DFT results

Nb6InGa [R-3]; r2SCAN; wavelength at the reflectance minimum 480 nm; reflectance at the dip minimum 53 %
LiBS2O8 [Pc], (0 0 1)-oriented surface, half a plane of O termination above half a plane of O and S, from the bulk band edges; r2SCAN; valence band maximum below the vacuum level 9.9 eV
W2MoMn3B4 [Amm2], vacancy-mediated B self-diffusion, path: the easiest; r2SCAN on a learned potential's paths; activation barrier for hopping 3.30 eV
Sc3Zr3RuTe2 [P-62m]; r2SCAN; D(E_F) with spin-orbit interaction 0.89 per eV per atom
Ca2Co3Ge5 [C2/c]; r2SCAN; Fermi-level DOS projected onto Ca 3d orbitals (per eV per Ca atom) 0.19; Fermi-level DOS projected onto Co 3d orbitals (per eV per Co atom) 0.56; Fermi-level DOS projected onto Ge 4s orbitals (per eV per Ge atom) 0.026; Fermi-level DOS projected onto Ge 4p orbitals (per eV per Ge atom) 0.20
Mg6ZnVO8 [P4/mmm]; r2SCAN+U; energy above the ground-state hull 53 meV atom⁻¹; density ρ 4.27 g/cm^3
Pd4Te3Br4 [P-1]; r2SCAN+rVV10; average volume per atom 27 Å³ per atom
CrB-type ThRu; r2SCAN; density ρ 12.40 g/cm^3; energy relative to competing phases -113 meV atom⁻¹; cohesive energy 6.66 eV per atom; total density of states (TDOS) at E_F 0.60 per eV per atom
SrGaF6 [Fm-3m]; r2SCAN; shortest Ga–F distance 1.88 Å; shortest Sr–F distance 2.41 Å
chalcopyrite AgAlTe2(110) covered by cubic ZnTe(110); r2SCAN+rVV10 with HSE06 band edges (remark: not checked against measurements); hole barrier from ZnTe into AgAlTe2 0.04 eV; electron barrier from AgAlTe2 into ZnTe 0.11 eV
MnFe2Pb3 [Cmmm]; PBEsol+SOC; calculated band gap 0.0 eV
YScPdPt [F-43m]; r2SCAN; Im ε_inter at ħω = 3 eV 3.9; Im ε_inter at ħω = 5 eV 12
non-crystalline (SiO2)0.844(Al2O3)0.087(Na2O)0.069; r2SCAN+rVV10 (remark: a learned potential made the glass; the cells have voids); electronic dielectric constant ε_el 2.15; ε(0) 4.87
Y2Si3O3N4 [P-421m]; an estimate of Ce³⁺'s light (PBEsol ΔSCF and a learned potential's force constants); estimated Ce³⁺ Stokes shift 0.20 eV; estimated FWHM of each of the two Ce³⁺ emission bands at 300 K 196 meV
La2Ag4Zn3Ga [P-4m2]; r2SCAN; average atomic basin volume of lanthanum from Bader analysis 23.8 Å3; average atomic basin volume of silver from Bader analysis 23.0 Å3; average atomic basin volume of zinc from Bader analysis 17.4 Å3; average atomic basin volume of gallium from Bader analysis 18.7 Å3
LaGaWO6 [P312]; PET-OMat-S (machine-learned potential); average volume per atom 14 Å³ per atom
Fe3Pd5 [P4/mmm], -2.4% uniaxial strain along [100], other dimensions held; PBEsol; nearest-neighbor distance averaged over all atoms 2.598 Å; shortest center-to-vertex distance in the Fe coordination polyhedron 2.592 Å; distance from iron to the furthest atom in its first coordination sphere 2.702 Å
Ge/GaAs0.375P0.4375Sb0.1875 interface, pseudomorphic on Ge(110); HSE06 with spin–orbit coupling; hole barrier from Ge into GaAs0.375P0.4375Sb0.1875 0.515 eV; calculated band gap of Ge 0.716 eV; calculated band gap of GaAs0.375P0.4375Sb0.1875 1.474 eV
La3PtCu [C2/m]; r2SCAN; DOS at the Fermi level 0.86 per eV per atom
NdZnAsO [P4/nmm]; r2SCAN with spin–orbit coupling (remark: The undoped crystal's own electrons and holes change the coefficient by 10 μV/K or more up to 10¹⁸ per cm³ at 900 K, and the second set's often at heavier doping and lower temperature too. Those values hang on the gap, and on giving electrons and holes the same relaxation time. r2SCAN usually makes a gap too narrow. In the DFT code and without spin-orbit coupling, HSE06 gives these bands a gap of 1.61 eV); electrical conductivity per relaxation time σ/τ of the undoped material at 600 K 0.00013 ×10¹⁸ per Ω m s; electrical conductivity per relaxation time σ/τ of the undoped material at 900 K 0.0087 ×10¹⁸ per Ω m s
HfZrFe [C2/m]; r2SCAN with spin–orbit coupling; orbital contribution to the Fe magnetic moment with spins oriented along [0.24 0 1] 0.029 μ_B; μ_orb of Fe (spins ∥ b) 0.027 μ_B
Y3Ni3Ga8 [Immm], (0 0 1)-oriented surface, no spin; r2SCAN; E_vac − E_F 3.6 eV
Rb2SrNp2O7 [I4/mmm]; HSE06; calculated minimum direct band gap 3.10 eV
SrZrO3 [Cmcm]; r2SCAN with spin–orbit coupling; SOC-corrected r2SCAN band gap 4.09 eV